Computed values

We ran PBE+D3(BJ) on B₂NP (Amm2) (remark: doubtful) and found that its mean high-frequency relative permittivity is 8.257 and its isotropically averaged refractive index n(λ → ∞) is 2.873. In experiments on N2SiZn (Pna21), the refractive index is 2.205 (film, at 676.4 nm, along c, TE max guided mode, assumed to be n_z). When N₂SiZn (R3m) is calculated with PBEsol+D3(BJ) (remark: doubtful), the mean high-frequency relative permittivity is 6.113 and the isotropically averaged refractive index n(λ → ∞) is 2.472. We ran PBEsol on Na₂NbO₆Ta (R3̄) and found that its mean high-frequency relative permittivity is 5.753, its isotropically averaged refractive index n(λ → ∞) is 2.398 and its birefringence n∥ − n⊥ relative to the optic axis is 0.026. In experiments on Li3As (P63/mmc), the refractive index is 2.28 (at 589 nm, only one index listed). We ran PBE on Li3As (P6/mmm) (remark: doubtful) and found that its mean high-frequency relative permittivity is 5.469 and its isotropically averaged refractive index n(λ → ∞) is 2.339. When CP₂Sr (R3̄m) is calculated with PBEsol (remark: doubtful), the mean high-frequency relative permittivity is 8.005 and the isotropically averaged refractive index n(λ → ∞) is 2.829. When CdPbSe₂ (P4̄m2) is calculated with LDA (remark: doubtful), the mean high-frequency relative permittivity is 8.582 and the isotropically averaged refractive index n(λ → ∞) is 2.930. We ran LDA on ordered AlP₀.₇₅As₀.₂₅ (P4̄m2) and found that its mean high-frequency relative permittivity is 8.712 and its isotropically averaged refractive index n(λ → ∞) is 2.952. In the lab, ClNa (Fm-3m) shows an electronic permittivity of 2.25 (ClNa structure, square of refractive index) and a refractive index of 1.544 (rocksalt, white light). We ran BLYP on rock-salt ClNa and found that its mean high-frequency relative permittivity is 2.429, its isotropically averaged refractive index n(λ → ∞) is 1.558 and its birefringence n∥ − n⊥ relative to the optic axis is 0.000. We ran PBEsol on Cs2SnBr4Cl2 (I4/mmm) and found that its mean high-frequency relative permittivity is 3.383 and its isotropically averaged refractive index n(λ → ∞) is 1.839. When ordered Cs₀.₇₅Na₀.₂₅Cl (Pm3̄m) is calculated with PBEsol, the mean high-frequency relative permittivity is 2.492, the isotropically averaged refractive index n(λ → ∞) is 1.579 and the birefringence n∥ − n⊥ relative to the optic axis is 0.000. When SiSe2 (I-42d) (on the lattice of SiS2) is calculated with PBEsol (remark: doubtful), the mean high-frequency relative permittivity is 8.464 and the isotropically averaged refractive index n(λ → ∞) is 2.909. We ran LDA on rock-salt CaS (Fm-3m) (at 4 GPa) and found that its mean high-frequency relative permittivity is 5.584, its isotropically averaged refractive index n(λ → ∞) is 2.363 and its birefringence n∥ − n⊥ relative to the optic axis is 0.000. We ran PBEsol on Br₃FNa₄ (Pm3̄m) and found that its mean high-frequency relative permittivity is 2.667, its isotropically averaged refractive index n(λ → ∞) is 1.633 and its birefringence n∥ − n⊥ relative to the optic axis is 0.000. We ran PBEsol on pyrochlore La2Ti2O7 (Fd-3m) and found that its mean high-frequency relative permittivity is 6.196, its isotropically averaged refractive index n(λ → ∞) is 2.489 and its birefringence n∥ − n⊥ relative to the optic axis is 0.000. When Ga₃Ge₂H₃SiSr₃ (R3) is calculated with PBEsol (remark: doubtful), the mean high-frequency relative permittivity is 16.31 and the isotropically averaged refractive index n(λ → ∞) is 4.039. When Ba₄OSe₃ (Pm3̄m) is calculated with PBEsol, the mean high-frequency relative permittivity is 5.413, the isotropically averaged refractive index n(λ → ∞) is 2.326 and the birefringence n∥ − n⊥ relative to the optic axis is 0.000. In the lab, BeTe (F-43m) shows an electronic permittivity of 6.9 and a refractive index of 2.65 (at 589 nm). We ran PBEsol on BeTe (F-43m) and found that its mean high-frequency relative permittivity is 7.612, its isotropically averaged refractive index n(λ → ∞) is 2.759 and its birefringence n∥ − n⊥ relative to the optic axis is 0.000. When GeHfNi (F4̄3m) is calculated with PBEsol (remark: doubtful), the mean high-frequency relative permittivity is 19.66 and the isotropically averaged refractive index n(λ → ∞) is 4.434. Experiment gives O2Ti (P42/mnm) an electronic permittivity of 7.3 (rutile, square of refractive index) and a refractive index of 2.616 (rutile, at 589 nm, lower of two principal indices). We ran PBEsol on rutile O₂Ti (P4₂/mnm) and found that its mean high-frequency relative permittivity is 7.957 and its isotropically averaged refractive index n(λ → ∞) is 2.821. When ordered CuI₀.₇₅Br₀.₂₅ (P4̄3m) is calculated with PBEsol (remark: doubtful), the mean high-frequency relative permittivity is 6.661 and the isotropically averaged refractive index n(λ → ∞) is 2.581. When BiClTe (P6₃mc) (-0.8% biaxial strain in the (0001) plane) is calculated with PBE+D3(BJ) (remark: doubtful), the mean high-frequency relative permittivity is 9.483 and the isotropically averaged refractive index n(λ → ∞) is 3.079. We ran PBEsol on ordered Mg₀.₅Zn₀.₅Te (R3m) (remark: doubtful) and found that its mean high-frequency relative permittivity is 7.287 and its isotropically averaged refractive index n(λ → ∞) is 2.700. When ordered Rb₀.₇₅Na₀.₂₅Br (Pm3̄m) is calculated with PBEsol, the mean high-frequency relative permittivity is 2.648, the isotropically averaged refractive index n(λ → ∞) is 1.627 and the birefringence n∥ − n⊥ relative to the optic axis is 0.000. When F₁₂InScY₂ (I4̄2m) is calculated with PBEsol, the mean high-frequency relative permittivity is 2.092, the isotropically averaged refractive index n(λ → ∞) is 1.446 and the birefringence n∥ − n⊥ relative to the optic axis is -0.004.